DFT results

| formula | space group | experimental value | method | remark | result |
|---|---|---|---|---|---|
| berthierite (FeSb2S4) | - | - | r2SCAN and HSE06 | - | high-frequency relative permittivity 9.58; lattice contribution to the static dielectric constant 20.3; RI 3.09; optical anisotropy Δn 0.570; optical reflectivity at photon energies below E_g 0.262; electronic polarizability 27.7 Å³ per formula unit |
| Ca5Nb4O15 | P-3m1 | - | r2SCAN | has imaginary modes | high-frequency relative permittivity 4.64; RI 2.15; optical anisotropy Δn 0.114; optical reflectivity at photon energies below E_g 0.134; electronic polarizability 39.8 Å³ per formula unit; highest infrared-active longitudinal optical mode frequency 913 cm-1 |
| MgZnSe2 | Pmn21 | - | HSE06 | - | high-frequency relative permittivity 5.04; RI 2.24; optical anisotropy Δn 0.037; optical reflectivity at photon energies below E_g 0.147; electronic polarizability 13.3 Å³ per formula unit |
| C20H10CoN12 | P-1 | - | HSE06 | - | high-frequency relative permittivity 2.89; RI 1.70; optical anisotropy Δn 0.254; optical reflectivity at photon energies below E_g 0.067; electronic polarizability 45.4 Å³ per formula unit |
| Cu2ZnGeTeS3 | #8 | - | r2SCAN | - | high-frequency relative permittivity 9.70; lattice contribution to the static dielectric constant 2.55; RI 3.11; optical anisotropy Δn 0.192; optical reflectivity at photon energies below E_g 0.264; electronic polarizability 29.1 Å³ per formula unit |
| gamma-tungstia | - | electronic permittivity = 5 (300 K), refractive index = 2.3, size of the birefringence = 0.42 (single crystal, 298 K, maximum birefringence, modified Chaulnes method) | r2SCAN | - | high-frequency relative permittivity 5.32; lattice contribution to the static dielectric constant 81.4; RI 2.31; optical anisotropy Δn 0.318; optical reflectivity at photon energies below E_g 0.156; electronic polarizability 7.56 Å³ per formula unit |
| lanthanum dititanate pyrochlore | - | - | HSE06 | - | high-frequency relative permittivity 5.04; RI 2.24; optical anisotropy Δn 0.000; optical reflectivity at photon energies below E_g 0.147; electronic polarizability 19.4 Å³ per formula unit |
| YMgInTe3 | #63 | - | HSE06 | - | high-frequency relative permittivity 8.65; RI 2.94; optical anisotropy Δn 0.096; optical reflectivity at photon energies below E_g 0.243; electronic polarizability 33.2 Å³ per formula unit |
| anti-bixbyite trimagnesium dinitride | - | Mg3N2 (Ia-3): refractive index = 2.3 (film, at 886 nm, spectroscopic ellipsometry) | HSE06 | - | high-frequency relative permittivity 4.69; RI 2.17; optical anisotropy Δn 0.000; optical reflectivity at photon energies below E_g 0.136; electronic polarizability 8.07 Å³ per formula unit |
| Co2Ta2O7 | C2/m | - | r2SCAN+U and HSE06 | has imaginary modes | high-frequency relative permittivity 3.79; RI 1.95; optical anisotropy Δn 0.058; optical reflectivity at photon energies below E_g 0.103; electronic polarizability 17.0 Å³ per formula unit; highest infrared-active longitudinal optical mode frequency 1022 cm-1 |
| ZnFe2F6 | #136 | - | r2SCAN+U and HSE06 | - | high-frequency relative permittivity 2.36; lattice contribution to the static dielectric constant 4.64; RI 1.54; optical anisotropy Δn 0.017; optical reflectivity at photon energies below E_g 0.045; electronic polarizability 8.03 Å³ per formula unit |
| kappa-gallium sesquioxide | - | Ga2O3 (C2/m): electronic permittivity = 3.7 (square of refractive index); Ga2O3 (Pna21): refractive index = 1.98 (film, 273 nm, at 633 nm, spectroscopic ellipsometry) | r2SCAN | - | high-frequency relative permittivity 3.88; lattice contribution to the static dielectric constant 13.3; RI 1.97; optical anisotropy Δn 0.026; optical reflectivity at photon energies below E_g 0.107; electronic polarizability 5.94 Å³ per formula unit |
| SrCuSbOSe2 | #11 | - | HSE06 | - | high-frequency relative permittivity 8.59; RI 2.93; optical anisotropy Δn 0.953; optical reflectivity at photon energies below E_g 0.241; electronic polarizability 21.8 Å³ per formula unit |
| ZnNi2WO6 | #146 | - | HSE06 | - | high-frequency relative permittivity 4.75; RI 2.18; optical anisotropy Δn 0.075; optical reflectivity at photon energies below E_g 0.138; electronic polarizability 14.0 Å³ per formula unit |
| LuBiO3 | #62 | - | r2SCAN | - | high-frequency relative permittivity 5.32; lattice contribution to the static dielectric constant 26.8; RI 2.31; optical anisotropy Δn 0.065; optical reflectivity at photon energies below E_g 0.156; electronic polarizability 10.1 Å³ per formula unit |
| BaO2 | C2/c | BaO2 (I4/mmm): refractive index = 1.775 (at 589 nm, middle principal value) | HSE06 | - | high-frequency relative permittivity 3.33; RI 1.82; optical anisotropy Δn 0.052; optical reflectivity at photon energies below E_g 0.085; electronic polarizability 5.19 Å³ per formula unit |